First-principles data

Compound; Space group; System; Functional; Remark; Result; measured
Bi3TeI3F4; P3m1, No. 156; -; HSE; -; "calculated least direct gap 2.76 eV; calculated band gap with spin-orbit coupling 1.60 eV"; -
CsC10; Im-3; -; r²SCAN; -; "energy above hull 249 meV/atom; cohesive energy 6.80 eV/atom; density 3.02 g/cm³"; density = 3.08 g/cm³ (bcc, powder, X-ray Rietveld refinement)
AcMn3Cr4O12; Im-3, No. 204; -; r2SCAN+U; -; "field gradient Vzz (Mn) 9.06 ×10²¹ V/m²; field gradient's asymmetry (Mn) 0.18; quadrupole coupling size (Mn) 72.3 MHz; highest NQR line (Mn) 21.5 MHz; field gradient Vzz (Cr) 0.125 ×10²¹ V/m²; field gradient's asymmetry (Cr) 0.00"; -
polar orthorhombic hafnium oxide; Pca21, No. 29; substitutional P impurity at the O site, site 4a at 0.13 0.43 0.36; r2SCAN with HSE06 band edges; further charges may be stable; "zero phonon line (hole capture at charge -1) 3.26 eV; mean phonon energy (hole capture at charge -1) 56 meV; emission peak if radiative (hole capture at charge -1) 2.33 eV"; -
ScHf4N5; I4/m, No. 87; -; r²SCAN; -; "vibrational free energy (50 K) 62 meV/atom; vibrational free energy (100 K) 60 meV/atom; vibrational free energy (200 K) 50 meV/atom; vibrational free energy (298 K) 32 meV/atom; vibrational free energy (600 K) -59 meV/atom; vibrational free energy (1000 K) -235 meV/atom"; -
Li2SrPbSb2; P-3m1; -; SevenNet-l3i5 (machine-learned potential); without LO-TO splitting; highest zone-center phonon 268 cm⁻¹; -
Ti6C4Bi; Cmcm, No. 63; -; r²SCAN; -; "nearest neighbours (Ti–C) 2.05 Å; nearest neighbours (Ti–Bi) 2.75 Å"; -
LaPd4Al; Cmmm, No. 65; -; r²SCAN; -; "permittivity at 633 nm (ε1) -5.3; permittivity at 633 nm (ε2) 18"; -
C22H28N2O6; P-1, No. 2; -; HSE; -; calculated band gap 3.10 eV; -
CsS3; P-1; electrons; r2SCAN + SOC; -; "Seebeck coefficient at 300 K (doping 1e+18 per cm³) -605 μV/K; Seebeck coefficient at 300 K (doping 1e+19 per cm³) -406 μV/K; Seebeck coefficient at 300 K (doping 1e+20 per cm³) -210 μV/K; Seebeck coefficient at 300 K (doping 1e+21 per cm³) -44 μV/K"; -
Ba3W2O9 (11-23) grown on cubic ZnS (110); -; -; r2SCAN+rVV10; -; "work of separation 0.57 J/m²; shortest distance across 1.98 Å; interface dipole -1.57 eV"; -
Ba3YSb3; C2/c, No. 15; -; r2SCAN+rVV10; -; band centre from the valence band top (filled shells, Sb 5p) -1.55 eV; -
CaNi3Zn2; P6/mmm, No. 191; -; r²SCAN; -; "density 6.60 g/cm³; energy above competing phases -12 meV/atom; cohesive energy 3.42 eV/atom; states at Fermi level 0.53 per eV per atom"; -
Y2NiRu; Amm2, No. 38; -; r²SCAN; -; states at the Fermi level 0.59 per eV per atom; -
In2S3; Cc; -; r²SCAN; -; "rms displacement along one axis (S, 0 K) 5.7 pm; rms displacement along one axis (S, 300 K) 13.0 pm; rms displacement along one axis (In, 0 K) 4.4 pm; rms displacement along one axis (In, 300 K) 12.5 pm"; -
Gd4Ni6Al23; C2/m, No. 12; -; r²SCAN; metallic, and in good metals electrons carry most of the heat; "bulk over shear modulus 1.47; longitudinal sound speed 6.36 km/s; transverse sound speed 3.80 km/s; mean sound speed 4.21 km/s; Debye temperature 494 K; minimum lattice thermal conductivity 1.2 W/(m K)"; -
Mg2AlGa3O8; R-3m; -; r²SCAN; -; "elastic constant C13 102.0 GPa; elastic constant C33 356.7 GPa; elastic constant C44 79.37 GPa; Poisson's ratio (Hill average) 0.294; longitudinal speed of sound in a polycrystal 8.007 km/s; transverse speed of sound in a polycrystal 4.321 km/s"; -
Dy2Pd2Pb; P4/mbm, No. 127; -; r²SCAN; -; "electrons per atom (filled shells, Pb 6p) 2.8; band centre from the Fermi level (filled shells, Pb 6p) -2.56 eV"; -
HfPd5Ag2; I4/mmm, No. 139; -; r²SCAN; -; states at Fermi level with spin-orbit coupling 0.32 per eV per atom; -
SnVO4; Cmmm, No. 65; -; GW (G₀W₀@r2SCAN); -; "calculated least direct gap 1.57 eV; calculated band gap with spin-orbit coupling 1.43 eV; distance between the two spins' valence tops 1.58 eV; distance between the two spins' conduction bottoms 0.64 eV; quasiparticle weight at valence top 0.68; quasiparticle weight at conduction bottom 0.68"; -
HfNi2Si2; I4/mmm, No. 139; at 5 GPa; HSEsol; -; lowest optical phonon at the zone centre (negative if imaginary) 155.2 cm⁻¹; -
Sr4Bi2O9; P21/c, No. 14; Sr vacancy, site 4e at 0.16 0.0 0.67; r2SCAN with HSE06 band edges; -; "zero phonon line (hole capture at charge +1) 1.21 eV; classical barrier to nonradiative capture (hole capture at charge +1) 0.00 eV"; -
Zr4AlGe; P4/mcc, No. 124; -; r²SCAN; -; "reflectance (450 nm) 49 %; reflectance (550 nm) 53 %; reflectance (633 nm) 50 %; reflectance (650 nm) 50 %"; -
wurtzite zinc telluride; P63mc, No. 186; at 1 GPa; Stillinger-Weber (force field); -; volume 27.9 Å³ per atom; ZnTe (P63mc) at ambient pressure: volume = 27.59 Å³/atom (diffraction)
CaBiIn2Te4; P2/m, No. 10; -; r2SCAN+rVV10; -; bulk modulus 41 GPa; -
OsNO2F6; Cmmm, No. 65; at 6 GPa; r2SCAN+D3(BJ); -; lowest optical phonon at the zone centre (negative if imaginary) -55.71 cm⁻¹; -
Ga5Al4; I4/mmm, No. 139; -; r²SCAN; -; "reflectance (450 nm) 94 %; reflectance (550 nm) 93 %; reflectance (633 nm) 93 %; reflectance (650 nm) 93 %"; -
wolframite-type scandium tantalate; P2/c, No. 13; +2% uniaxial strain along [100]; TASK; -; calculated band gap 5.16 eV; -
K2TeCl4I2; I4/mmm; at 4.5 GPa; r²SCAN; -; "lowest optical phonon at the zone centre (negative if imaginary) -73.66 cm⁻¹; mean electronic relative permittivity 4.599; long-wavelength refractive index (mean over directions) 2.145; birefringence (extraordinary less ordinary index) 0.373"; -
HgZn2Se3; Cc, No. 9; substitutional F impurity at the Se site, site 4a at 0.14 0.09 0.4, in the growth that favours it most; r2SCAN+rVV10 with HSE06 band edges; -; formation energy with Fermi level in mid gap 0.95 eV; -
cuspidine (Ca4Si2O7F2); -; native F interstitial; r2SCAN with HSE06 band edges; -; "zero phonon line (electron capture at charge 0) 4.17 eV; relaxation energy (electron capture at charge 0) 1.99 eV; mean phonon energy (electron capture at charge 0) 70 meV; lower bound on the Huang Rhys factor (electron capture at charge 0) 28.3; classical barrier to nonradiative capture (electron capture at charge 0) 0.60 eV; emission peak if radiative (electron capture at charge 0) 2.19 eV"; -
Y2Au4InGa3; P-4m2, No. 115; -; r²SCAN; -; "plasma frequency 5.49 eV; rms Fermi velocity 7.42 ×10⁵ m/s; resistivity times mean free path 12.9 ×10⁻¹⁶ Ω m²; lowest plasma frequency 5.26 eV; highest plasma frequency 5.60 eV; resistivity times mean free path along best axis 12.2 ×10⁻¹⁶ Ω m²"; -